Simulation summary

Compound & Space group & System & Method & Volume [Å³ per atom] & experiment \\
\hline
WO3 & Fd-3m & - & r2SCAN+U & 16.8 & WO3 (P21/c): volume = 13.22 Å³/atom (diffraction) \\
Ca$_8$La$_8$MnFe$_8$Sn$_7$O$_{48}$ & P1 & - & r2SCAN+U & 12.3 & - \\
Pb$_5$Sn$_2$Se$_7$ & Immm & Immm order with 48% unlike pairs & GFN1-xTB (tight binding) & 24.8 & - \\
ZrTaSn$_2$S$_8$ & C2/m & - & HSE12s+SOC & 23.5 & - \\